crystal, symmetry, system, method, remark, result, measured
SrCa2CdO4, Cmmm, -, DFT (r2SCAN), -, cell volume per atom 14 Å^3/atom, -
BaPdTe2, Cmcm, temperature: 300, "Boltzmann equation in PET-MAD, on a structure that the potential relaxed and DFT didn't", -, "fractional contribution of the wave-like channel to κph at T = 300 K from the BTE using a machine-learning potential (MLP) 11.00 %; relative weight of the four-phonon channel in the scattering of phonons that carry heat, from MLIP-based Boltzmann transport at 300 K 11.0 %; phonon MFP at 50% of cumulative κL at 300 K from the Boltzmann transport equation with an MLIP 7.3 nm; κL along a at 300 K (MLIP, BTE) 0.59 W m-1 K-1; BTE-calculated LTC along the b axis at 300 K using a machine-learning force field (MLFF) 0.74 W m-1 K-1; lattice thermal conductivity along [001] at 300 K obtained by solving the BTE with MLIP force constants 0.80 W m-1 K-1", -
ordered In0.5Al0.5As, R3m, -, r2SCAN+rVV10, -, lattice vibrational free energy at 50 K 35 meV atom⁻¹; lattice vibrational free energy at 100 K 31 meV atom⁻¹; lattice vibrational free energy at 200 K 12 meV atom⁻¹; lattice vibrational free energy at 298 K -17 meV atom⁻¹; lattice vibrational free energy at 600 K -147 meV atom⁻¹; lattice vibrational free energy at 1000 K -379 meV atom⁻¹, -
Mn2VAl, Fm-3m, -, DFT (r2SCAN), -, incompressibility 107 GPa, -
Ti3CrN4, Pmmm, -, DFT (r2SCAN), -, cell parameter a 2.989 angstrom; cell length b 4.212 angstrom; c-axis lattice parameter 5.937 angstrom, -
α-FeSO4(112) surface, -, "O-terminated, with O beneath, from the bulk band edges", r2SCAN+U, -, surface EA 3.6 eV, -
ZrNbC, P-3m1, "m/n superlattice, m = 2, n = 2", PET-OMat-S (machine-learned potential), -, incompressibility 165 GPa, -
Zn2Fe3RhO8, R-3m, -, hybrid DFT (HSE06), -, theoretical electronic band gap 2.5 eV, -
InGa2Al2Sb5, Cm, -, hybrid DFT (HSE06), -, theoretical electronic band gap 1.1 eV, -
BaSnGe, P3m1, -, DFT (r2SCAN), -, modulus of rigidity (G) 26.2 GPa; tensile modulus 65.0 GPa; transverse contraction ratio 0.24; calculated density 5.69 g/cm^3; modulus of hydrostatic compression 41.2 GPa; universal elastic anisotropy index 1.4, -
Fe2(C2O4)(HPO4)2·2H2O, P-1, -, r2SCAN+U+rVV10, -, C45 3.2 GPa; C46 -8.1 GPa; C56 4.9 GPa, -
Pr2Zr2O7, Fd-3m, -, DFT (r2SCAN), -, max. polar LO freq. 662 cm-1, -
Mn2SiO4, Pnma, -, DFT (r2SCAN), -, cell volume per atom 12 Å^3/atom, volume 11.61 Å³/atom (diffraction)
Mg3Pt3Ge, R-3m, -, DFT (PBEsol), -, lowest optical phonon frequency at Γ (imaginary shown as negative) -38.88 cm-1, -
2H-MoS2, P63/mmc, Se–Cl complex (SeS–ClS), hybrid DFT (HSE06), Cl_S–Se_S(0) has its parts in two layers, (+/0) level relative to the valence band maximum 0.90 eV; (+/0) level's depth below the conduction band minimum 0.54 eV, -
RaPb2Se3, Immm, -, r2SCAN+rVV10 shifted to the HSE06 gap, -, n∞ 3.13; ion-clamped dielectric constant 9.81; RI at 589 nm 4.07; optical anisotropy Δn in the long-wavelength limit 0.185; birefringence at 589 nm 1.052; absorption threshold for vertical transitions at α = 1 μm⁻¹ 2.08 eV, -
periclase (MgO), -, vacancy–Ga complex (VO–GaMg), DFT (r2SCAN), -, (3+/2+) level relative to the valence band maximum 1.27 eV; (2+/+) level relative to the valence band maximum 1.92 eV; (+/0) level relative to the valence band maximum 4.68 eV; (0/−) level relative to the valence band maximum 5.16 eV, -
TlScS2, P63/mmc, -, DFT (r2SCAN), -, "pressure dependence ∂νi/∂P of the highest-frequency vibration 5.7 cm-1/GPa; Grüneisen constant of the highest-frequency vibration 0.86; lowest mode Grüneisen parameter γi, excluding modes below 50 cm-1 0.86; bulk modulus 56 GPa", -
CaCu5-type LaNi5, -, -, LDA (VWN), -, density of states N(E) averaged over approximately EF ± 0.4 eV 1.235 states/eV per atom; spin polarization P close to the Fermi level -16.99 %; largest atomic spin magnetic moment 0.244 Bohr magnetons, -
Ba3Sb2S7, C2/c, at a temperature of 300 K, r2SCAN+rVV10, -, median heat-carrier MFP 40 nm; median group velocity of heat-carrying phonons 1.8 km s⁻¹; median τ of heat-carrying phonons 16 ps, -
KMgH3(110) (Pm-3m) covered by GaP(110) (F-43m), -, -, r2SCAN+rVV10 with HSE06 band edges, -, Ev(GaP) - Ev(KMgH3) 1.62 eV; Ec(GaP) - Ec(KMgH3) 0.215 eV, -
MgZrZn, I4mm, -, DFT (r2SCAN), -, C11 107 GPa; C12 63.4 GPa; C13 52.0 GPa; C33 109 GPa; C44 71.8 GPa; C66 46.2 GPa, -
Cs3Mo4O4(PO4)3, P1, -, r2SCAN+U, -, formation enthalpy -2.3 eV/atom, -
Rb2TlNO4, Imm2, -, HSE06+BSE, -, ground-state direct-exciton binding energy 0.856 eV; lowest bright exciton energy 3.808 eV; BSE refractive index at 589 nm 2.055, -
Nb3Ru5B2, P4/mbm, -, DFT (r2SCAN), -, average net Bader charge per Nb atom 1.31 e; average net Bader charge per Ru atom -0.68 e; average net Bader charge per B atom -0.27 e, -
Sr16Ru15O48, P-1, -, DFT (r2SCAN), -, average net Bader charge per Sr atom 1.63 e; average net Bader charge per Ru atom 1.90 e; average net Bader charge per O atom -1.14 e, -
TlMoCl6, R-3m, -, r2SCAN+U+rVV10, -, magnetic moment per atom 0.1 Bohr magnetons per atom, -
ZrTe, P-6m2, -, DFT (PBEsol), -, cell volume per atom 23 Å^3/atom, volume 23.63 Å³/atom (diffraction)
MgCo2IrC, P4/mmm, -, DFT (r2SCAN), -, ħω_p 3.15 eV; root-mean-square Fermi velocity 4.01 ×10⁵ m/s; interconnect figure of merit ρλ 20.3 ×10⁻¹⁶ Ω m², -
CuNbO3, P21/c, biaxially strained by +0.8% in the (100) plane, DFT (PBEsol), -, strong optical absorption onset E_onset at 10 μm⁻¹ 1.517 eV; R at 589 nm 35.95 %; RI at 589 nm 3.239; optical constant k at λ = 589 nm 1.502; RI at 193 nm 1.922; optical constant k at λ = 193 nm 1.481, -
ordered NbS1.5Te0.5, -, "two-dimensional (2D) nanosheet, +1.6% uniaxial strain along the shortest lattice vector, other dimensions fixed", DFT (PBEsol), doubtful, work function φ 5.8 eV, -
Sc4RuCu3, P4/mmm, -, DFT (r2SCAN), -, average interband ε₂ between 800 and 2500 nm 18, -